Calculated properties

We ran r2SCAN+rVV10 on ordered Zr₀.₅Ti₀.₅Se₂ (space group P2/c, #13) (remark: without LO-TO splitting) and found that its highest-frequency Γ mode without LO–TO splitting is 286 cm⁻¹.
We ran DFT-PBE on SrGeS₂ (space group P2₁/m, #11) (compare: mixture) and found that its V_atom (PBE) is 29.80 Å³/atom and its PBE formation energy is -1.224 eV/atom.
We ran DFT-PBEsol on fluorite calcium fluoride (pressurized to 8 GPa) and found that its lattice parameter along the a axis is 5.287 Å, its crystallographic density Dx is 3.509 g cm⁻³, its average distance from each atom to its closest neighbor is 2.289 Å, its shortest Ca–X distance (X in the first shell) is 2.289 Å, its longest center-to-vertex distance in the Ca coordination polyhedron is 2.289 Å and its relative volume change is -7.436 %. As measured, CaF2 (Fm-3m) at ambient pressure has a = 5.45 Å and a density of 3.18 g/cm³ (natural).
When Janus SnSSe (space group P3m1, #156) is calculated with GW (G0W0@LDA), the calculated minimum direct band gap is 1.688 eV.
When K₂ReBr₆ (potassium hexabromorhenate(IV)) (space group P2₁/c, #14) is calculated with DFT-PBE, the ΔEf is -1.00 eV/atom. Experimentally, K2ReBr6 (Fm-3m) has a formation enthalpy of -1036 kJ/mol, or -1.193 eV/atom (solution thermochemistry).
When Pt₆BeAl (space group Fm3̄m, #225) is calculated with DFT-r2SCAN, the mean atomic volume is 14.3 Å³/atom.
We ran DFT-r2SCAN on K2Zn6O7 (space group P42/mnm) (-1.6% biaxial strain in the (001) plane) and found that its mean atomic volume is 12.8 Å³/atom. Experiment gives unstrained K2Zn6O7 (P42nm) a volume of 13.20 Å³/atom (diffraction).
We ran r2SCAN+rVV10 on CrCl₂ (chromous chloride) (space group Pnnm, #58) and found that its crystallographic density Dx is 3.07 g cm⁻³, its energy above the convex hull of competing phases is -32 meV atom⁻¹ and its atomisation energy per atom is 3.57 eV/atom. When it is measured, the density is 2.93 g/cm³ and the cohesive energy is 3.58 eV per atom (heats of formation).
When Cs₆GaBi₃ (space group P2₁/m, #11) is calculated with PET-OMAD, quasi-harmonic to first order, on a structure that the potential relaxed and DFT didn't, the direction-averaged linear CTE at 300 K (MLIP) is 45.7 ppm/K, the mean Grüneisen constant at 300 K using a machine-learned force field is 1.51 and the thermal pressure coefficient at 300 K from a machine-learning potential is 1.37 MPa/K.
We ran RPBE on SrP₂O₆ (strontium metaphosphate) (space group C2, #5) (compare: structure) and found that its V_RPBE is 15.39 Å³/atom and its RPBE enthalpy of formation ΔHf at 0 K is -2.331 eV/atom. As measured, SrP2O6 (phase not stated) has a formation enthalpy of -587.5 kcal/mol, or -2.831 eV/atom (derived from vapour pressure data, Knudsen effusion). As measured, SrP2O6 (P21/c) has a volume of 13.76 Å³/atom (diffraction).
We ran r2SCAN+rVV10 on ilmenite CoMnO₃ and found that its crystallographic density Dx is 5.73 g cm⁻³, its energy above the convex hull of competing phases is -10 meV atom⁻¹ and its atomisation energy per atom is 5.19 eV/atom.
We ran DFT-r2SCAN on Li₂BaF₄ (space group P2, #3) and found that its calculated band gap Eg is 7.67 eV.
When GeBrCl (space group Pc) is calculated with DFT-HSE06, the calculated smallest direct gap is 3.22 eV.
When ordered PbS₀.₂Se₀.₄Te₀.₄ (space group R3m, #160) is calculated with GFN1-xTB (tight binding), the mean atomic volume is 27.0 Å³/atom.
When beta-cristobalite silicon dioxide (space group I4̄2d, #122) (pressurized to 4 GPa) is calculated with DFT-PBEsol, the c33 is 99.73 GPa, the c44 is 26.75 GPa, the Hill-averaged Poisson ratio is 0.184, the longitudinal acoustic velocity (polycrystalline average) is 5.382 km/s, the aggregate shear-wave velocity VS is 3.351 km/s and the Debye characteristic temperature from elastic data is 467.6 K. Measurements on SiO2 (amorphous) at ambient pressure find a transverse speed of sound of 3.76 km/s and a Debye temperature of 495 K (from elastic constants). Measurements on SiO2 (amorphous, fused quartz) at ambient pressure find a longitudinal speed of sound of 5.96 km/s (isotropic glass). Measurements on SiO2 (amorphous, vitreous) at ambient pressure find a Poisson's ratio of 0.17 (298 K).
We ran DFT-PBEsol on rock-salt TiN (space group Fm-3m) and found that its crystallographic density Dx is 5.522 g cm⁻³, its average distance from each atom to its closest neighbor is 2.103 Å, its lattice parameter along the a axis is 4.206 Å and its avg. NN distance at the N site (6 neighbors) is 2.103 Å. Experiment gives it a density of 5.4 g/cm³ (face-centred cubic, 298 K) and a = 4.22 Å.
When Pd₅Bi₂ (space group C2/m, #12) is calculated with DFT-r2SCAN, the calculated band gap Eg is 0.00 eV.
When a nanosheet of ordered SnS₀.₅Se₁.₅ (space group Pm, #6) (layer number N = 1) is calculated with PET-MAD-S 1.6+D3(BJ) (machine-learned potential), the energy of cleavage is 0.30 J/m^2.
We ran DFT-r2SCAN on the neutral H vacancy in ordered Sr₀.₅Ba₀.₅H₂ (space group P4/mmm, #123) (simulation box of 24 atoms) and found that its calculated largest Eg near the Fermi energy is 1.456 eV and its calculated energy of the lowest unoccupied state relative to the highest occupied state is 0.000 eV.
We ran DFT-PBE on AgIn (space group C2/m, #12) and found that its density of states within about 0.4 eV of the Fermi energy is 0.319 states/eV per atom.
We ran r2SCAN+rVV10 on RbCl₃ (space group Pnnm, #58) and found that its calculated band gap Eg is 2.87 eV.
When YCuTe2 (space group P3m1) is calculated with DFT-r2SCAN, the high-frequency dielectric constant is 10.78.
We ran DFT-PBEsol on the (010) surface of GaAl2N3 (space group Imm2) (18.7 Å film) and found that its surface electron affinity is 3.31 eV.
When Rb₄HgP₂ (space group R3̄m, #166) is calculated with r2SCAN+rVV10, the magnetization M is 0.00 μ_B/atom.
We ran DFT-r2SCAN on Y₂Rh₃Zn₁₄ (space group R3̄m, #166) and found that its highest Γ-point phonon frequency without LO–TO splitting is 269 cm⁻¹, its lowest optic-mode frequency ω_opt,min is 70 cm⁻¹ and its frequency of Y vibrating in phase with its periodic images is 124 cm⁻¹.
We ran DFT (LDA) on ordered Sr₁.₅Ca₁.₅AuZn₀.₅Hg₀.₅ (space group Amm2, #38) ((001) biaxial strain, ε = -1.2%) (remark: doubtful) and found that its density of states within about 0.2 eV of the Fermi energy is 0.553 states/eV per atom.
We ran DFT-r2SCAN on Ca₃Th₃Sb₂Se₆ (space group C2, #5) and found that its calculated smallest direct gap is 0.73 eV and its calculated band gap including spin-orbit coupling is 0.69 eV.
We ran DFT-PBEsol on Al₃PSb₂ (space group Imm2, #44) (keeping the Ga₃PSb₂ lattice) and found that its calculated minimum direct band gap is 0.715 eV.
We ran DFT-PBEsol on rocksalt tantalum monocarbide (space group Fm3̄m, #225) (pressurized to 5 GPa) and found that its lattice parameter along the a axis is 4.418 Å, its crystallographic density Dx is 14.86 g cm⁻³, its average distance from each atom to its closest neighbor is 2.209 Å, its shortest Ta–X distance (X in the first shell) is 2.209 Å, its longest center-to-vertex distance in the Ta coordination polyhedron is 2.209 Å and its relative volume change is -1.400 %. Measurements on TaC (Fm-3m) at ambient pressure find a = 4.455 Å and a density of 14.48 g/cm³ (theoretical (fully dense)).
We ran r2SCAN with spin-orbit coupling on WAlGe (space group P3₂12, #153) and found that its average band spin splitting at the Fermi energy calculated with r2SCAN is 101 meV.
When CaAlCH (space group P4/nmm, #129) is calculated with DFT-r2SCAN, the ΔEf is -0.38 eV/atom.
We ran DFT-r2SCAN on Zr₄CN₃ (space group R3̄m, #166) and found that its mean atomic volume is 12.3 Å³/atom.